1. Ra2Mn(OH)6 [P21/c]: r2SCAN+U Mn-site μ_spin magnitude (incl. SOC) 4.23 Bohr magnetons
2. La2Ir4CuSi3 [P-4m2]: r²SCAN average volume per atom 17.6 Å³/atom
3. H2O [C2221]: r2SCAN+rVV10 energy above the hull (EAH) 57 meV/atom, E_coh per atom 3.52 eV atom⁻¹, density 1.17 g/cm³ [experiment: H2O (hexagonal ice, P63/mmc): density 0.917 g/cm³; H2O (ice, P63/mmc): cohesive energy 977.22 kJ/mol (270 K, enthalpy of atomisation from thermochemical data)]
4. CrMn₂GeC [Cmcm, No. 63]: r²SCAN net magnetic moment μ 0.00 Bohr magnetons per atom
5. BaRu₂C₂ [I4/mmm, No. 139]: AM05 wavenumber of the lowest-lying optical phonon at the Brillouin zone centre (negative if imaginary) 74.32 cm-1
6. TmCuSe₂ [P3m1, No. 156]: r2SCANh (remark: 4f levels left out) calculated minimum direct band gap 2.50 eV, calculated Eg (with SOC) 1.96 eV
7. Ta₈Nb₂Au [C2/m, No. 12]: r²SCAN compression modulus 199 GPa
8. Eu₅(BO₃)₃Cl [C222₁, No. 20]: r²SCAN energy above the hull (EAH) 26 meV/atom, E_coh per atom 6.15 eV atom⁻¹, density 6.21 g/cm³
9. Ca₄Ag₃F₁₂ [Im3̄, No. 204]: r²SCAN centroid of the Ag-projected phonon DOS 95 cm-1, centroid of the Ca-projected phonon DOS 231 cm-1, centroid of the F-projected phonon DOS 225 cm-1
10. RbLiCl₂ [Cmcm, No. 63], neutral vacancy on the Rb sublattice, 48-atom cell: r²SCAN largest atomic spin magnetic moment 0.096 Bohr magnetons
11. Zr₃Sn₂S₈ [C2/m, No. 12], holes: r2SCAN + spin-orbit coupling (remark: The undoped crystal's own electrons and holes change the coefficient by 10 μV/K or more up to 10¹⁸ per cm³ at 600 K and up to 10¹⁹ at 900 K, and the second set's often at heavier doping and lower temperature too. Those values hang on the gap, and on giving electrons and holes the same relaxation time. r2SCAN usually makes a gap too narrow. HSE06 gives these bands a gap of 1.03 eV) Seebeck coefficient at 600 K and a carrier concentration of 1e+18 cm⁻³ 574 uV/K, Seebeck coefficient at 600 K and a carrier concentration of 1e+19 cm⁻³ 399 uV/K, Seebeck coefficient at 600 K and a carrier concentration of 1e+20 cm⁻³ 211 uV/K, Seebeck coefficient at 600 K and a carrier concentration of 1e+21 cm⁻³ 78 uV/K
12. Ca₂MgSi₂ [P4/mbm, No. 127]: r²SCAN average volume per atom 23.5 Å³/atom
13. Pd7Au5 [C2/m]: r²SCAN dNN(Pd–Au) 2.79 Å, Pd–Pd nearest-neighbor distance 2.81 Å
14. Pnma LaCrO3(001) on R-3c LaAlO3(10-14): r2SCAN+rVV10 work of separation 3.87 J/m2, shortest distance across the interface 1.89 Å, interface dipole -0.122 eV
15. 3R-LaCuO₂, Cu–La antisite pair, charge: 0: r²SCAN (remark: ends as another defect, in which an exchanged atom lies far from the site that it was given) defect formation energy E_form of a closely spaced antisite pair 3.77 eV
16. C₇H₃ClN₂O₂ [P1̄, No. 2], -1.6% uniaxial strain along [010]: rVV10 average volume per atom 12.0 Å³/atom [experiment: unstrained C7H3ClN2O2 (P-1): volume 12.91 Å³/atom (294 K, diffraction)]